AgCoPO4 [P-1] was studied in r2SCAN+U, where its constant-volume heat capacity (Cv, 50 K) equals 30.8 J/(mol K), its constant-volume heat capacity (Cv, 100 K) equals 63.0 J/(mol K), its constant-volume heat capacity (Cv, 200 K) equals 102.2 J/(mol K), its constant-volume heat capacity (Cv, 298 K) equals 124.6 J/(mol K), its constant-volume heat capacity (Cv, 600 K) equals 155.4 J/(mol K) and its constant-volume heat capacity (Cv, 1000 K) equals 166.6 J/(mol K).
Zr2AgAl [I4/mmm] was studied in DFT-r2SCAN, where its hull distance equals 102 meV atom⁻¹, its E_coh equals 4.70 eV/atom, its density of states at the Fermi level equals 0.78 per eV per atom, its γ_bare equals 7.40 mJ/(mol K²) and its density equals 6.73 g/cm³.
monoclinic CoSb2 [P2_1/c] was studied in DFT-r2SCAN, where its hull distance equals 36 meV atom⁻¹, its E_coh equals 3.36 eV/atom, its density of states at the Fermi level equals 0.11 per eV per atom, its γ_bare equals 0.78 mJ/(mol K²), its density equals 8.34 g/cm³ and its heat of formation with spin-orbit effects included equals -0.088 eV/atom. Experimentally, it has a density of 8.34 g/cm³ (300 K) and a formation enthalpy of -54 kJ/mol (298 K).
Within PBEsol+DMFT, NbIrAgAl [F-43m] is found to have a γel of 1.320 mJ/(mol K²).
Within DFT-r2SCAN, YP5 [P2_1/m] is found to have a constant-volume heat capacity (Cv, 50 K) of 22.2 J/(mol K), a constant-volume heat capacity (Cv, 100 K) of 60.6 J/(mol K), a constant-volume heat capacity (Cv, 200 K) of 106.8 J/(mol K), a constant-volume heat capacity (Cv, 298 K) of 126.6 J/(mol K), a constant-volume heat capacity (Cv, 600 K) of 143.4 J/(mol K) and a constant-volume heat capacity (Cv, 1000 K) of 147.0 J/(mol K).
Cu4MoO5 [Cm] was studied in PET-MAD, harmonic, on a structure that the potential relaxed and DFT didn't, where its upper-to-lower edge frequency ratio of the lowest phonon band gap (machine-learning potential, 1 if no gap) equals 1.26, its EZP (ML potential) equals 60.6 meV atom⁻¹ and its vibrational entropy at 298 K by a learned potential equals 261 J/(mol K).
CdGeAsP [I2_12_12_1] was studied in DFT-r2SCAN, where its constant-volume heat capacity (Cv, 50 K) equals 30.0 J/(mol K), its constant-volume heat capacity (Cv, 100 K) equals 57.6 J/(mol K), its constant-volume heat capacity (Cv, 200 K) equals 83.6 J/(mol K), its constant-volume heat capacity (Cv, 298 K) equals 91.6 J/(mol K), its constant-volume heat capacity (Cv, 600 K) equals 97.6 J/(mol K) and its constant-volume heat capacity (Cv, 1000 K) equals 98.8 J/(mol K).
Within PBEsol+DMFT, Hf3FeRh2 [P4/mmm] is found to have a γel of 14.364 mJ/(mol K²).
Within DFT-r2SCAN, YPd4Cu3 [P4/mmm] is found to have a hull distance of 86 meV atom⁻¹, an E_coh of 4.43 eV/atom, a density of states at the Fermi level of 0.31 per eV per atom, a γ_bare of 5.92 mJ/(mol K²) and a density of 9.78 g/cm³.
Within PET-OMAD-S (machine-learned potential), MgSe [R3m] is found to have a lowest optical phonon frequency at Γ (imaginary shown as negative) of 36.71 cm^-1, a coefficient of linear expansion at 300 K averaged over the three principal axes of 3.286 ppm/K, a Grüneisen parameter at 300 K of 0.306, a heat capacity at constant pressure (300 K) of 46.24 J/(mol K) and an entropy at 298.15 K of 68.34 J/(mol K). In experiments on MgSe (phase not stated), the standard entropy is 62.8 J/(mol K) (298 K). In experiments on MgSe (rock salt, Fm-3m), the heat capacity is 47.98 J/(mol K) (298 K).
Within r2SCAN, harmonic, HfTaSi [I4/mmm] is found to have a high-to-low edge ratio of the lowest-lying vibrational band gap at the r2SCAN level (1 if no gap opens) of 1.32, a r2SCAN zero-point vibrational energy of 37.6 meV atom⁻¹ and a r²SCAN-calculated S_vib at 298 K of 90.9 J/(mol K).
Mn3NiRh2As3 [Amm2] was studied in DFT-r2SCAN, where its hull distance equals 11 meV atom⁻¹, its E_coh equals 4.23 eV/atom, its density of states at the Fermi level equals 0.41 per eV per atom, its γ_bare equals 8.73 mJ/(mol K²) and its density equals 8.28 g/cm³.
Nb12InGa3 [Pmmm] was studied in DFT-r2SCAN, where its hull distance equals 45 meV atom⁻¹, its E_coh equals 5.69 eV/atom, its density of states at the Fermi level equals 1.37 per eV per atom, its γ_bare equals 51.5 mJ/(mol K²) and its density equals 8.50 g/cm³.
HfCuSn [P6_3mc] was studied in DFT-r2SCAN, where its hull distance equals 0.0 meV atom⁻¹, its E_coh equals 4.80 eV/atom, its density of states at the Fermi level equals 0.33 per eV per atom, its γ_bare equals 2.31 mJ/(mol K²), its density equals 10.88 g/cm³ and its heat of formation with spin-orbit effects included equals -0.291 eV/atom.
Within PBEsol+DMFT, Nb6C3N [R3] is found to have a γel of 15.63 mJ/(mol K²).
Within DFT-r2SCAN, Ca2AgAl [P2_1/m] is found to have a hull distance of 60 meV atom⁻¹, an E_coh of 2.90 eV/atom, a density of states at the Fermi level of 0.62 per eV per atom, a γ_bare of 5.84 mJ/(mol K²) and a density of 3.20 g/cm³.
TiV2Co [Immm] was studied in DFT-r2SCAN, where its hull distance equals 71 meV atom⁻¹, its E_coh equals 4.82 eV/atom, its density of states at the Fermi level equals 0.89 per eV per atom, its γ_bare equals 8.40 mJ/(mol K²) and its density equals 6.53 g/cm³.
CoB4O7 [Cmcm] was studied in r2SCAN+U, where its constant-volume heat capacity (Cv, 50 K) equals 7 J/(mol K), its constant-volume heat capacity (Cv, 100 K) equals 34 J/(mol K), its constant-volume heat capacity (Cv, 200 K) equals 95 J/(mol K), its constant-volume heat capacity (Cv, 298 K) equals 149 J/(mol K), its constant-volume heat capacity (Cv, 600 K) equals 239 J/(mol K) and its constant-volume heat capacity (Cv, 1000 K) equals 275 J/(mol K).
Within DFT-r2SCAN, Y4PtPSe2 [P2/m] is found to have a hull distance of 69 meV atom⁻¹, an E_coh of 5.64 eV/atom, a density of states at the Fermi level of 0.63 per eV per atom, a γ_bare of 11.84 mJ/(mol K²), a density of 6.38 g/cm³ and a heat of formation with spin-orbit effects included of -1.810 eV/atom.
YIrAl4 [Cmcm] was studied in DFT-r2SCAN, where its hull distance equals 102 meV atom⁻¹, its E_coh equals 5.00 eV/atom, its density of states at the Fermi level equals 0.29 per eV per atom, its γ_bare equals 4.02 mJ/(mol K²), its density equals 5.91 g/cm³ and its heat of formation with spin-orbit effects included equals -0.728 eV/atom.
Within r2SCAN+rVV10, NbS2 [R-3m] is found to have a hull distance of 46 meV atom⁻¹, an E_coh of 5.49 eV/atom, a density of states at the Fermi level of 0.64 per eV per atom, a γ_bare of 4.56 mJ/(mol K²) and a density of 4.41 g/cm³. As measured, NbS2 (phase not stated) has a cohesive energy of 5.68 eV per atom, a Sommerfeld coefficient of 10.71 mJ/(mol K²) and a density of 4.4 g/cm³.
Within r2SCAN+rVV10, a-Si0.7Al0.22Zr0.08O0.87N0.68 (remark: a learned potential made the glass) is found to have a vibrational entropy at 300 K of 1.50 k_B per atom and a zero point energy EZP of 102 meV atom⁻¹.
Ti2CoNiPt2Zn2 [P-4m2] was studied in DFT-r2SCAN, where its hull distance equals 0.0 meV atom⁻¹, its E_coh equals 4.77 eV/atom, its density of states at the Fermi level equals 0.49 per eV per atom, its γ_bare equals 9.28 mJ/(mol K²), its density equals 11.11 g/cm³ and its heat of formation with spin-orbit effects included equals -0.633 eV/atom.
Hg3Te2Cl2 [I2_13] was studied in r2SCAN+rVV10, where its constant-volume heat capacity (Cv, 50 K) equals 103.6 J/(mol K), its constant-volume heat capacity (Cv, 100 K) equals 147.0 J/(mol K), its constant-volume heat capacity (Cv, 200 K) equals 166.6 J/(mol K), its constant-volume heat capacity (Cv, 298 K) equals 170.8 J/(mol K), its constant-volume heat capacity (Cv, 600 K) equals 173.6 J/(mol K) and its constant-volume heat capacity (Cv, 1000 K) equals 174.3 J/(mol K).
In3AlAs4 [I-42m] was studied in DFT-PBEsol, where its lowest optical phonon frequency at Γ (imaginary shown as negative) equals 54.81 cm^-1, its coefficient of linear expansion at 300 K averaged over the three principal axes equals 4.340 ppm/K, its Grüneisen parameter at 300 K equals 0.534, its heat capacity at constant pressure (300 K) equals 187.44 J/(mol K) and its entropy at 298.15 K equals 291.68 J/(mol K).
Within PBEsol+DMFT, Ni3Co4Ag [Cm] is found to have a γel of 135.04 mJ/(mol K²).
CaPd3Cu8 [P3m1] was studied in DFT-r2SCAN, where its hull distance equals 87 meV atom⁻¹, its E_coh equals 3.92 eV/atom, its density of states at the Fermi level equals 0.34 per eV per atom, its γ_bare equals 9.7 mJ/(mol K²) and its density equals 8.91 g/cm³.
Sn2WO5 [P21/c] was studied in r2SCAN+rVV10, where its vibrational entropy at 50 K equals 24.8 J/(mol K), its vibrational entropy at 100 K equals 66.4 J/(mol K), its vibrational entropy at 200 K equals 139.2 J/(mol K), its vibrational entropy at 298 K equals 196.8 J/(mol K), its vibrational entropy at 600 K equals 318.4 J/(mol K) and its vibrational entropy at 1000 K equals 416.0 J/(mol K).
Within r2SCAN+rVV10, Ba6Bi2NF [Fm-3m] is found to have a hull distance of 56 meV atom⁻¹, an E_coh of 3.84 eV/atom, a density of states at the Fermi level of 0.58 per eV per atom, a γ_bare of 13.6 mJ/(mol K²), a density of 6.48 g/cm³ and a heat of formation with spin-orbit effects included of -1.415 eV/atom.
Within DFT-r2SCAN, HfTiO4 [P-1] is found to have a ρ(300 K) of 7.34 g/cm³, a static bulk modulus B0 of 170 GPa, a 0 K bulk modulus of 166 GPa, a 300 K bulk modulus of 165 GPa, a Cp at 300 K of 111.6 J/(mol K) and a gravimetric heat capacity (T = 300 K) of 0.385 J/g·K. In the lab, HfTiO4 (Pbcn) shows a density of 7.21 g/cm³. In the lab, HfTiO4 (columbite-type (alpha-PbO2), disordered cations, Pbcn) shows a bulk modulus of 147 GPa (ceramic, 300 K, high-pressure x-ray diffraction).
Ba5InAl5 [P-6m2] was studied in DFT-r2SCAN, where its hull distance equals 0.0 meV atom⁻¹, its E_coh equals 3.13 eV/atom, its density of states at the Fermi level equals 0.53 per eV per atom, its γ_bare equals 13.8 mJ/(mol K²) and its density equals 4.28 g/cm³.
Within DFT-PBEsol, CaAgP [P6_3/mmc] is found to have a lowest optical phonon frequency at Γ (imaginary shown as negative) of 31.59 cm^-1, a coefficient of linear expansion at 300 K averaged over the three principal axes of 13.85 ppm/K, a linear thermal expansivity normal to the c-axis at 300 K of 12.96 ppm/K, a CTE ∥ c at 300 K of 15.61 ppm/K, a Grüneisen parameter at 300 K of 1.365 and a heat capacity at constant pressure (300 K) of 71.43 J/(mol K).